Simulation summary

When Sr2TcO4 (strontium technetium oxide) (I4/mmm, no. 139) is calculated with DFT-r2SCAN, the volume is 14 Å³/atom. We ran r2SCAN+D4 on Al1 Li1 O6 Si2 (P1, no. 1) and found that its net moment is 0.0 μB/atom. We ran revPBE on perovskite CsCdF3 and found that its mean electron mass is 0.43 m_e. When InReO4F2 (P1) is calculated with r2SCAN+rVV10, the density is 6.39 g/cm³, the energy above competing phases is 18 meV/atom and the cohesive energy is 5.04 eV/atom. We ran DFT-PBE on NaAg2 (Fd-3m) and found that its density of states within about 0.2 eV of the Fermi level is 0.270 states/eV per atom. We ran DFT-r2SCAN on HfNbC2 (hafnium niobium carbide) (P4/mmm, no. 123) (1/1 SL) and found that its resistivity times mean free path, ρλ (mean over directions) is 10.12 10⁻¹⁶ Ω m², its resistivity times mean free path, ρλ (in the basal plane) is 10.84 10⁻¹⁶ Ω m², its resistivity times mean free path, ρλ (along c) is 8.935 10⁻¹⁶ Ω m², its Poisson's ratio (Hill average) is 0.198, its longitudinal speed of sound in a polycrystal is 7.338 km/s and its transverse speed of sound in a polycrystal is 4.504 km/s. When zircon-type HoVO4 is calculated with DFT-HSE06 (remark: 4f levels left out), the computed band gap is 4.5 eV. Experiment gives it a band gap of 3.79 eV (optical absorption). We ran DFT-PBEsol on In2 N1 P1 (P-4m2, no. 115) (at the lattice parameters of In2NAs) and found that its computed band gap is 0.0 eV.